DFT results

vdW-DF predicts that BaNiF4 [Cmc21] (-1.5% uniaxial strain along [100]) has a maximum local spin moment of 1.706 μB. As measured, unstrained BaNiF4 (orthorhombic, Cmc21) has an ordered moment of 1.96 μB (for Ni, 4.2 K). r2SCAN gives As2P2S4 [P21/c] a calculated Kane energy EP of the lowest direct interband transition of 0.10 eV. PBE gives NbTiC [P3m1] a V/N of 13.6 Å^3/atom. PBE gives rock-salt sodium hydride a B0 of 23 GPa. Experimentally, NaH (Fm-3m) has a bulk modulus of 19.4 GPa (powder, high-pressure X-ray diffraction). r2SCAN gives Zr2N2S [P63/mmc] a hole effective mass in the heaviest direction of 0.57 m_0, a separation ΔE between the top valence band and the next lower band at the hole band edge of 0.86 eV, a smallest vertical gap to the next band up among states near the conduction band edge of 0.38 eV, a minimum energy spacing between the highest and second-highest valence bands near the band edge of 0.70 eV, a splitting between the spin-up and spin-down conduction band minima of 0.00 eV and a magnitude of the exchange splitting of the valence band edge of 0.00 eV. r2SCAN gives MnFeN2 [I-42d] a V/N of 10.8 Å^3/atom. PBE gives PdGeF6 [R-3] a magnetization M of 0.00 μ_B/atom. r2SCAN+D4 predicts that 1T'''-molybdenum disulphide has a V/N of 18.5 Å^3/atom. Experiment gives MoS2 (R3m) a volume of 17.61 Å³/atom (diffraction). r2SCAN+rVV10 gives ThCs2F6 [Fm-3m] a formation enthalpy of -3.73 eV/atom. r2SCAN predicts that Ga5RuU [P4/mmm] has a density of 9.03 g/cm³, a signed distance to the hull of all other phases (positive above) of -3 meV per atom, a cohesive energy of the solid of 4.14 eV/atom and a total DOS at the Fermi energy of 0.54 per eV per atom. PBE predicts that fcc lanthanum [Fm-3m] has a DOS within ~0.2 eV of EF of 1.803 states/eV per atom and a mean Fermi speed of 4.488 10⁵ m/s. r2SCAN gives Hg3Tl7 [P63mc] a magnetization M of 0.00 μ_B/atom.